Simulation summary

compound	space group	case	functional	remark	result	expt.
barium antimonide Ba5Sb4	Cmce	Sn_Sb, 8f site at (0, 0.11, 0.61), most favorable growth conditions for the defect	r2SCAN+rVV10 with HSE06 band edges	further charges may be stable	defect formation energy ΔHD,q (q = 0, EF = EV) 0.38 eV; defect formation energy ΔHD,q (q = -1, EF = EV) 0.48 eV	-
lithium calcium neptunium sulfide Li2CaNpS4	I-4m2	-	r2SCAN	-	E above hull 16 meV per atom; cohesive energy of the solid 4.56 eV atom⁻¹; calculated density 4.14 g/cm3	-
Ti-Fe-Al compound Ti4Fe5Al	P4/mmm	-	r2SCAN	-	K0 205 GPa	-
La2BiTe	Cmme	+1.5% biaxial strain in the (001) plane	PBEsol	-	electronic DOS in a window of about ±0.4 eV centered on the Fermi energy 0.538 states/eV per atom; elastic strain energy 4.643 meV per atom; mean in-plane stress (negative in compression) 1.423 GPa	-
Ba3Ca2Si2N6	C2/c	-	r2SCAN with HSE06 band edges	-	p-type doping limit above the VBM 0.35 eV; n-type doping limit (E_CBM − EF) -0.20 eV	-
strontium iron gallium oxide Sr2FeGaO5	Cmc21	at a temperature of 300 K	r2SCAN+U	-	lattice thermal conductivity κL in the a direction 3.6 W/m·K; lattice thermal conductivity along the b axis 1.8 W/m·K; lattice thermal conductivity along the c axis 2.0 W/m·K	-
sodium palladium hydride Na2PdH6	Fm-3m	+3% [001] uniaxial strain, lateral dimensions fixed	optB88-vdW	-	computed Eg 2.88 eV	-
C9H10Br2O	P-1	-	r2SCAN+rVV10	-	me* at 20° from b 0.86 m₀; electron mass in a direction 19° away from the perpendicular to the b–c plane 1.9 m₀; electron effective mass at 17° from the c axis 3.0 m₀	-
Sc-Cr-Ga compound Sc6CrGa2	P-62m	-	r2SCAN	-	Sc 3d PDOS at EF (states/eV/Sc atom) 0.68; Cr 3d PDOS at EF (states/eV/Cr atom) 0.49; Ga 4s PDOS at EF (states/eV/Ga atom) 0.018; Ga 4p PDOS at EF (states/eV/Ga atom) 0.27	-
Ti-Nb-Ga compound Ti5NbGa4	P4/mmm	-	r2SCAN	-	Nb-site Vzz 4.92 ×10²¹ V/m²; niobium electric field gradient (EFG) asymmetry parameter 0.00; absolute value of the nuclear quadrupole coupling constant of niobium 38.1 MHz; maximum niobium nuclear quadrupole resonance (NQR) frequency 6.34 MHz	-
Cu-Au-Zn-Al compound CuAu4Zn2Al	R-3m	-	r2SCAN	-	imaginary dielectric function ε2 (interband only) at 3 eV 9.9; imaginary dielectric function ε2 (interband only) at 5 eV 4.1	-
Mn-Co compound MnCo4	I4/m	-	r2SCAN + SOC	-	spin magnetization 2.18 T	-
barium calcium antimonide Ba2CaSb2	Ibam	-	r2SCAN+rVV10	-	elastic stiffness constant C11 35.9 GPa; elastic stiffness constant C12 29.6 GPa; elastic stiffness constant C13 19.6 GPa; elastic stiffness constant C22 59.6 GPa; elastic stiffness constant C23 13.1 GPa; elastic stiffness constant C33 53.1 GPa	-
Zn2InTaN4	Pmn21	at 300 K	r2SCAN	-	lattice heat conductivity 32 W/m·K; lattice thermal conductivity without isotope scattering 35 W/m·K; κ_lat (grain size 100 nm) 13 W/m·K; lattice thermal diffusivity 14 mm²/s; constant-volume heat capacity 2.39 MJ/(m³ K); heat-capacity-weighted anharmonic phonon linewidth as a percentage of frequency 0.56	-
Ba4AsSe2Br	P2/m	-	PET-MAD-S 1.6+D3(BJ) (machine-learned potential)	-	K0 36 GPa	-
Ta-Cr-Ru compound Ta6CrRu	I4/mmm	-	r2SCAN	-	absolute value of the nuclear quadrupole coupling constant of ruthenium 7.89 MHz; maximum ruthenium nuclear quadrupole resonance (NQR) frequency 2.37 MHz	-
Bi2SeS2	Pnma	-	r2SCAN+D4	-	elastic shear modulus 15 GPa; E 39 GPa	-
perovskite potassium cobalt fluoride	Pm-3m	-	optB86b-vdW	-	Co spin moment 2.47 μ_B	ordered moment = 3.3 μB (perovskite, for Co)
rubidium gold bromide Rb8Au5Br	I-4	-	r2SCAN	-	free-carrier plasma frequency 1.02 eV; rms band velocity at the Fermi level 1.63 ×10⁵ m/s; ρ0 × λ 84.9 ×10⁻¹⁶ Ω m²; minimum plasma frequency 0.81 eV; maximum plasma energy ħω_p 1.10 eV; resistivity–mean free path product along the best axis 74.2 ×10⁻¹⁶ Ω m²	-
γ′-gallium selenide	-	at a temperature of 300 K	r2SCAN+rVV10	-	median heat-carrier MFP 120 nm; median vg of heat-carrying phonons 2.2 km s⁻¹; κ-weighted median phonon relaxation time 47 ps	-
lithium calcium iron arsenide LiCaFeAs2	Cccm	-	r2SCAN	-	elastic shear modulus 19 GPa; E 50 GPa	-
In3SeF7	P3m1	2D sheet, 2-layer stack	HSE06+D3	doubtful	surface electron affinity χ 4.09 eV	-
Cu2C4N2H3SCl	P-1	-	r2SCAN+rVV10	-	mean atomic volume 11.7 Å^3/atom	volume = 12.34 Å³/atom (298 K, diffraction)
Ba7Ti(BO3)6	R-3	-	r2SCAN	-	αe 20.9; effective LO phonon energy ħω_LO 50 meV	-
manganese orthogermanate (010)	Pbam	terminated by O over Mn	r2SCAN+U	-	magnetic moment within the atomic spheres of the uppermost Mn atoms 3.84 μ_B	-
Ta3Ru4	Pnma	-	r2SCAN	-	free-carrier plasma frequency 2.23 eV; rms band velocity at the Fermi level 2.39 ×10⁵ m/s; ρ0 × λ 27.9 ×10⁻¹⁶ Ω m²; minimum plasma frequency 1.70 eV; maximum plasma energy ħω_p 2.52 eV; resistivity–mean free path product along the best axis 22.2 ×10⁻¹⁶ Ω m²	-
yttrium rhodium antimonide Y6RhSb2	P-62m	-	r2SCAN+rVV10	-	worst-axis ρ0λ 65.1 ×10⁻¹⁶ Ω m²; charge-current spin polarization Pj 42 %	-
MgPtCu4	F-43m	-	r2SCAN	-	elastic shear modulus 56.3 GPa; E 150 GPa; Poisson ratio 0.33; calculated density 10 g/cm3; K 150 GPa; universal anisotropy factor AU 0.06	-
B-type Sc2O3	C2/m	interstitial H, in the growth that favours it most	r2SCAN with HSE06 band edges	-	formation energy with the Fermi level at midgap 1.01 eV	-
CdHg2ZnS4	C2	-	PET-OMAD-S (machine-learned potential)	-	mean atomic volume 23.5 Å^3/atom	-
platinum vanadium sulfide PtV2S6	C2/m	uniaxial [010] strain of -2%	r2SCAN+D3(BJ)	-	a-axis lattice constant 11.72 Å; cell parameter along the b axis 3.006 Å; cell parameter along the c axis 9.675 Å; calculated density 5.267 g/cm3; mean nearest-neighbor separation 2.341 Å; minimum first-shell distance around V 2.346 Å	-
barium cadmium plutonium sulfide Ba2CdPuS5	Cmc21	-	r2SCAN+rVV10	-	volume magnetization μ0M 0.20 T	-